First-principles data

- TlScMo2O8 [P-3m1], (0001)-oriented surface, terminated by half a layer of Tl over O, from the bulk band edges: HSE06 conduction band minimum below the vacuum level 3.18 eV
- NiRh4Ir [Cmc21]: r2SCAN electric field gradient Vzz at Ni 0.53 ×10²¹ V/m², abs(CQ) for Ni 2.08 MHz, frequency of the uppermost Ni NQR line 1.13 MHz
- InP2S6 [R3]: r2SCAN+rVV10 bulk elastic modulus 23 GPa
- RbNiU2S4 [Cmcm]: r2SCAN mean atomic volume 23.2 A^3/atom
- Ba4GeBr4 [C2/m]: HSE06 calculated Eg (direct) 1.07 eV, calculated band gap including spin-orbit coupling 1.00 eV
- Ca4Cr7Al51 [P-3m1]: r2SCAN average Bader charge of Ca 1.29 e, average Bader charge of Cr -2.26 e, average Bader charge of Al 0.21 e
- HfNb2AlC2 [P63/mmc]: r2SCAN shear modulus G 142 GPa, tensile modulus 344 GPa, Poisson ratio (ν) 0.21, volumetric mass density 8.28 g/cm³, modulus of hydrostatic compression 200 GPa, universal anisotropy 0.08
- ScGeTaO6 [P42nm]: r2SCAN Sc root mean square displacement (1D RMSD) at 0 K 0.041 Å, Ge root mean square displacement (1D RMSD) at 0 K 0.033 Å, Ta root mean square displacement (1D RMSD) at 0 K 0.027 Å, O root mean square displacement (1D RMSD) at 0 K 0.052 Å
- AsSBr [P21/c], at 300 K: r2SCAN+rVV10 intragrain lattice thermal conductivity along a for a grain size of 100 nm 0.49 W/(m K), lattice thermal conductivity κL of an individual 100 nm crystallite along the b axis 1.3 W/(m K), lattice thermal conductivity along the c axis within a single 100 nm grain 0.82 W/(m K)
- zincblende GaSb, Be(Ga)-Ga(Sb): HSE06 pairing energy for Be(Ga)′ + Ga(Sb)′′ -> (Be(Ga)-Ga(Sb))′′′ (energy released on pairing) -0.90 eV
- Ca2Ni2GeSi [P4mm]: r2SCAN interband contribution to ε2 at 0.5 eV 55, interband contribution to ε2 at 0.75 eV 24, interband contribution to ε2 at 1 eV 7.9, interband contribution to ε2 at 1.25 eV 7.5, interband contribution to ε2 at 1.5 eV 13, interband contribution to ε2 at 2 eV 15
- LaNi2Si [Cmcm]: r2SCAN, for the best-conducting or the mean polarisation (remark: above a zero of ε1 at 5.84 eV that is too damped to count) lowest plasmon energy (best-conducting or mean polarization) 13.61 eV
- AsAuF6 [Fm-3m], on the lattice of SbAuF6: HSE06 calculated minimum direct band gap 2.695 eV
- Y4PtGa3 [Imm2], (001)-oriented surface, terminated by Y over Ga: r2SCAN mean surface energy γ 0.89 J/m^2, average isotropic surface stress (positive = tensile) 0.8 N/m
- NaY3SiS7 [P63]: r2SCAN mean atomic volume 20.5 A^3/atom; vs measured: volume 19.64 Å³/atom (diffraction)
- La7Fe2Bi3 [Cmmm]: r2SCAN+rVV10 Fermi-level DOS projected onto La 5d orbitals (per eV per La atom) 0.53, Fermi-level DOS projected onto La 4f orbitals (per eV per La atom) 0.071, Fermi-level DOS projected onto Fe 3d orbitals (per eV per Fe atom) 0.40, Fermi-level DOS projected onto Bi 6s orbitals (per eV per Bi atom) 0.008, Fermi-level DOS projected onto Bi 6p orbitals (per eV per Bi atom) 0.082